DFT results

With r2SCAN+rVV10, we obtain for tetragonal Fe₃Co₄Ge (P4/mmm) a volume of 11 Å³/atom.

Calculations on monoclinic KGaP₂O₇ (P2₁/c) with DFT (r2SCAN) yield a volume of 13 Å³/atom.

Calculations on cubic Na₃TeF (Pm3̄m) (uniaxial [111] strain of +2.4%) with PET-OMAD-S (machine-learned potential) yield a volume of 21 Å³/atom.

Calculations on monoclinic NiPd₇Al₈ (Cm) with PET-OMat-S (machine-learned potential) yield a volume of 15 Å³/atom.

Calculations on orthorhombic MgMn₂SeTe₂ (Immm) with DFT-PBEsol (remark: not the ground state) yield a volume of 22 Å³/atom.

Calculations on LiCe4Ge4 (Pnma) with DFT (r2SCAN) yield a volume of 26 Å³/atom.

With DFT (r2SCAN), we obtain for trigonal KYFeCl₆ (P312) a volume of 29 Å³/atom.

With DFT-PBEsol, we obtain for monoclinic ordered InP₀.₅Sb₀.₅ (C2/m) a volume of 24 Å³/atom.

Calculations on monoclinic Na₂AlNiO₄ (P2/m) with DFT (r2SCAN) (remark: not the ground state) yield a volume of 10 Å³/atom.

Calculations on orthorhombic B₅N₃PAs (Imm2) (biaxial ε∥ = +4.5%, (100) plane) with DFT-PBEsol yield a volume of 9 Å³/atom.

With HSE12, we obtain for monoclinic Y₅Sc₃O₄ (C2) a volume of 18 Å³/atom.

Calculations on hexagonal Zr₂PbP (P6₃/mmc) (biaxial ε∥ = -0.5%, (101̄0) plane) with DFT-PBEsol yield a volume of 21 Å³/atom.

With r2SCAN+rVV10, we obtain for hexagonal Pd₃Al (P6₃/mmc) a volume of 14 Å³/atom.

With DFT (r2SCAN), we obtain for CePuP2 (R-3m) a volume of 24 Å³/atom.

With DFT (r2SCAN), we obtain for cubic Ti₃Al₂O (P4₁32) a volume of 14 Å³/atom.

Calculations on cubic NiCo₃ (Pm3̄m) with OFR2 yield a volume of 10 Å³/atom.

Calculations on monoclinic Y₂C₃N₆ (C2/m) (biaxial ε∥ = -3%, (001) plane) with HISS yield a volume of 12 Å³/atom.

Calculations on LaYC3 (I213) with DFT (r2SCAN) yield a volume of 16 Å³/atom.

Calculations on rock-salt MgS with hybrid DFT (HSE06) yield a volume of 18 Å³/atom. In experiments on it, the volume is 17.61 Å³/atom (diffraction).

With DFT-PBEsol, we obtain for rhombohedral Bi (R3̄c) a volume of 31 Å³/atom. In experiments on Bi (R-3m), the volume is 35.38 Å³/atom (diffraction).

With rVV10, we obtain for orthorhombic SnHgSeTe (Pmc2₁) a volume of 30 Å³/atom.

With DFT (r2SCAN), we obtain for Y6Ge3SeS2 (C2/m) a volume of 24 Å³/atom.

Calculations on monoclinic C₅H₅BBrNO₂ (P2₁/c) with r2SCAN+rVV10 yield a volume of 11 Å³/atom. In the lab, it shows a volume of 11.58 Å³/atom (120 K, diffraction).

Calculations on tetragonal Zr₂N (P4₂/mnm) with DFT (r2SCAN) yield a volume of 16 Å³/atom.